Calculated properties

MgGeN₂ (#122) was studied in HSE06 hybrid DFT, where its calculated least direct gap equals 3.96 eV and its calculated band gap with spin-orbit coupling equals 3.96 eV. As measured, MgGeN2 (Pna21) has a band gap of 4.28 eV (film, optical transmittance). Ba(SH)2 (Pnma) was studied in HSE06 hybrid DFT, where its calculated least direct gap equals 4.57 eV and its calculated band gap with spin-orbit coupling equals 4.46 eV. Ba₃ScAl₂O₈ (#12) was studied in HSE06 hybrid DFT, where its calculated least direct gap equals 2.29 eV. Within r2SCAN+rVV10, YInTe₂ (#59) is found to have a calculated least direct gap of 0.59 eV and a calculated band gap with spin-orbit coupling of 0.06 eV. Within HSE06 hybrid DFT, Cd₉O₂S₇ (#115) is found to have a calculated least direct gap of 0.87 eV and a calculated band gap with spin-orbit coupling of 0.85 eV. BaTe₂O₆ (#63) was studied in HSE06 hybrid DFT, where its calculated least direct gap equals 3.96 eV and its calculated band gap with spin-orbit coupling equals 3.38 eV. Within HSE06 hybrid DFT, Cs₂KCu₂Cl₆ (#12) is found to have a calculated least direct gap of 0.39 eV. KCr₃S₃ (#176) was studied in HSE06 hybrid DFT, where its calculated least direct gap equals 1.87 eV. CaAl2SiO6 (C2/c) was studied in HSE06 hybrid DFT, where its calculated least direct gap equals 6.45 eV and its calculated band gap with spin-orbit coupling equals 6.14 eV. WAs₂Te₂ (#160) was studied in HSE06 hybrid DFT, where its calculated least direct gap equals 1.44 eV. Within HSE06 hybrid DFT, Na₃Y₂AcS₆ (#12) is found to have a calculated least direct gap of 3.68 eV, a calculated band gap with spin-orbit coupling of 3.41 eV and a calculated least direct gap with spin-orbit coupling of 3.65 eV. Within HSE06 hybrid DFT, Co(NH₃)₂Cl₂ (#12) is found to have a calculated least direct gap of 4.49 eV. Within HSE06 hybrid DFT, BaSnSiS₄ (#11) is found to have a calculated least direct gap of 2.56 eV, a calculated band gap with spin-orbit coupling of 2.43 eV and a calculated least direct gap with spin-orbit coupling of 2.53 eV. CsLiSiAs2 (Cmme) was studied in HSE06 hybrid DFT, where its calculated least direct gap equals 1.51 eV and its calculated band gap with spin-orbit coupling equals 1.51 eV. NaDyF4 (P1) was studied in HSE06 hybrid DFT (remark: 4f levels left out), where its calculated least direct gap equals 9.76 eV. SrCu₂GeSe₄ (#40) was studied in HSEsol, where its calculated least direct gap equals 1.92 eV, its density equals 5.40 g/cm³ and its energy above competing phases equals -13 meV/atom. Measurements on it find a density of 5.279 g/cm³ (orthorhombic, single crystal, from X-ray cell). Within HSE06 hybrid DFT, Na2Ga2GeS6 (Fdd2) is found to have a calculated least direct gap of 3.86 eV and a calculated band gap with spin-orbit coupling of 3.86 eV. Experimentally, Na2Ga2GeS6 (Fdd2) has a band gap of 3.1 eV (orthorhombic) and a band gap of 3.1 eV. Within HSE06 hybrid DFT, CuCoCl₃ (#12) is found to have a calculated least direct gap of 2.76 eV. K₃Bi₂TiTe₆ (#12) was studied in r2SCAN+rVV10, where its calculated least direct gap equals 0.42 eV. Cu₂SiTe₃ (#9) was studied in HSE06 hybrid DFT, where its calculated least direct gap equals 1.06 eV, its calculated band gap with spin-orbit coupling equals 0.82 eV, its density equals 5.66 g/cm³ and its energy above competing phases equals -5 meV/atom. Measurements on Cu2SiTe3 (phase not stated) find a density of 5.69 g/cm³ (300 K). Within HSE06 hybrid DFT, Sr₂VO₄ (#227) is found to have a calculated least direct gap of 2.06 eV, a density of 4.56 g/cm³ and an energy above competing phases of 234 meV/atom. In experiments on Sr2VO4 (I4/mmm), the band gap is 0.2 eV (film, optical conductivity). Li₂EuSiO₄ (#121) was studied in HSE06 hybrid DFT, where its calculated least direct gap equals 3.14 eV. Na2Sm2PaS6 (C2/m) was studied in HSE06 hybrid DFT (remark: 4f levels left out), where its calculated least direct gap equals 1.77 eV. thiospinel FeSc₂S₄ was studied in HSE06 hybrid DFT, where its calculated least direct gap equals 2.26 eV. Within HSE06 hybrid DFT, Li₆Y(BO₃)₃ (#14) is found to have a calculated least direct gap of 6.59 eV and a calculated band gap with spin-orbit coupling of 6.59 eV. Within r2SCAN meta-GGA, Li₃UN₃ (#107) is found to have a calculated least direct gap of 0.71 eV and a calculated band gap with spin-orbit coupling of 0.64 eV. Within HSE06 hybrid DFT, Ag₂CdGeS₄ (#82) is found to have a calculated least direct gap of 1.96 eV. As measured, Ag2CdGeS4 (orthorhombic, Pna2_1, Pna21) has a band gap of 2.32 eV. KNa₂ZnF₅ (#71) was studied in HSE06 hybrid DFT, where its calculated least direct gap equals 7.15 eV and its calculated band gap with spin-orbit coupling equals 6.85 eV. RbErMgBr₆ (#149) was studied in HSE06 hybrid DFT (remark: 4f levels left out), where its calculated least direct gap equals 5.66 eV and its calculated band gap with spin-orbit coupling equals 5.48 eV. Within r2SCAN meta-GGA, Na₅LuMo₄O₁₆ (#88) is found to have a calculated least direct gap of 4.20 eV. Within r2SCAN+rVV10, Li2Ga3AlAs2Te4 (Cm) is found to have a calculated least direct gap of 0.48 eV. BaYAlS₄ (#11) was studied in r2SCAN+rVV10, where its calculated least direct gap equals 2.38 eV.